Simulation summary

According to TM, ordered BaGa$_{0.5}$Al$_{0.5}$ in R3m has a calculated band gap of 0.00 eV.
At the HSE06 level, the (11-20) surface plane of N4 Ti2 V1 Zr1 in R-3m (6.0 Å slab) shows a calculated band gap of 0.00 eV.
At the HSE06 level, Ag1 Al1 Cr4 Se8 in F-43m shows a calculated band gap of 1.35 eV.
According to r2SCAN+D4, Mg$_2$C$_3$ (dimagnesium tricarbide) in C2/m (uniaxial strain ε = +1.2% along [001]) has a calculated band gap of 1.72 eV.
At the HSE06 level, FeAsO$_4$ (iron(III) arsenate) in P6$_4$22 shows a calculated band gap of 4.51 eV.
According to r²SCAN, In6 Pd5 Pt1 in Cmmm has a calculated band gap of 0.00 eV.
Experiment gives unstrained HfN (Fm-3m) a band gap of 0 eV (a metal, no gap). At the LAK level, B1 hafnium(III) nitride (uniaxial strain ε = +2.4% along [111]) shows a calculated band gap of 0.00 eV.
At the HSE06 level, Cu2 O4 Sr1 in I4$_1$/a shows a calculated band gap of 2.25 eV.
In the lab, Sr2PbO4 (Pbam) shows an optical gap of 1.75 eV (roughly, at room temperature, by diffuse reflectance, on a powder). At the HSE06 level, Sr2PbO4 in Pbam shows a calculated band gap of 2.63 eV.
According to HSE06, F8 Na2 Pb1 Tc1 in P2/m has a calculated band gap of 3.83 eV.
At the r²SCAN level, Al2 O16 Sn3 Ta2 Ti1 in P2 shows a calculated band gap of 2.80 eV.
According to LDA, the (10-10) surface of Zn3SeTe2 in P63mc (3.6 Å film) has a calculated band gap of 2.11 eV.